cubic ReO3, under uniaxial strain of +1% in the [111] direction / GGA-PBEsol / density of electronic states g(E) within roughly 0.2 eV on either side of the Fermi level: 0.220 states/eV per atom / average band velocity magnitude at EF: 8.701 10⁵ m/s / free-carrier plasma energy averaged over all directions: 5.801 eV / ħω_p,ab: 5.772 eV / Drude plasma energy ħω_p along the c axis: 5.857 eV / (ρλ)_avg over directions: 13.03 10⁻¹⁶ Ω m² [observed: ReO3 (Pm-3m): plasma energy 5.5 eV (by Drude analysis of optical data, on a bulk sample); unstrained ReO3 (Pm-3m): plasma energy 5.5 eV]
Ba8Pd2Pt (space group C2/m) / r²SCAN / Ba 5p orbital occupancy per atom: 6.0 / Ba 5p-band center vs. EF (occupied states): -14.43 eV / Pd 4d orbital occupancy per atom: 9.7 / Pd 4d-band center vs. EF (occupied states): -2.75 eV / Pt 5d orbital occupancy per atom: 9.5 / Pt 5d-band center vs. EF (occupied states): -3.09 eV
La3Ni3Al (space group Cmcm) / r²SCAN / ħω_p (intraband, unscreened): 2.84 eV / smallest principal Drude plasma energy ħω_p: 2.50 eV / lowest bulk plasmon energy: 11.95 eV / plasmonic quality factor −ε1/ε2 at 633 nm: 0.23 / total solar absorptance of an opaque surface: 37 % / T_lum (film thickness 10 nm): 22 %
YScF6 (space group Fm-3m) / PET-MAD-S 1.6+D3(BJ) (machine-learned potential) / lowest optical phonon frequency at Γ (imaginary shown as negative): -47.28 1/cm
Hf4GePN2 (space group P-6m2) / r²SCAN / orbital-resolved DOS at EF for Hf 5d (eV⁻¹ per Hf atom): 0.33 / orbital-resolved DOS at EF for Ge 4s (eV⁻¹ per Ge atom): 0.018 / orbital-resolved DOS at EF for Ge 4p (eV⁻¹ per Ge atom): 0.33 / orbital-resolved DOS at EF for P 3p (eV⁻¹ per P atom): 0.049 / orbital-resolved DOS at EF for N 2p (eV⁻¹ per N atom): 0.051
In3Ga5P5As3 (space group Pmm2), neutral P vacancy (site 1 of 5), 32-atom cell, from the pure elements / r2SCAN+D3(BJ) / defect formation energy: 3.0 eV
TaC (space group P63/mmc) / r2SCAN+rVV10 / calculated density: 14.33 g/cm3 / energy relative to competing phases: 28 meV atom⁻¹ / cohesive energy (E_coh): 8.72 eV per atom / electronic DOS g(EF): 0.24 per eV per atom [observed: TaC (B1, Fm-3m): cohesive energy 1635 kJ/mol; TaC (fcc, Fm-3m): density 14.5 g/cm³]
Ca3EuI8 (space group R-3m) / r2SCAN+rVV10 / me* (DOS): 0.78 m₀ / effective DOS Nc (T = 300 K): 1.7e+19 cm^-3 / energy distance to the next-lowest conduction band with the same spin orientation: 0.00 eV / energy of the opposite-spin conduction band minimum above the CBM: 0.15 eV / DOS effective mass m*_DOS (holes): 33 m₀ / NV (300 K): 4.8e+21 cm^-3